First-principles data

## BaFSbZn in P4/nmm
r²SCAN+rVV10, at 300 K with vibrations results
r2SCAN volume at 300 K including vibrational effects: 24.06 Å3/atom
experiment: volume 24.08 Å³/atom (293 K, diffraction)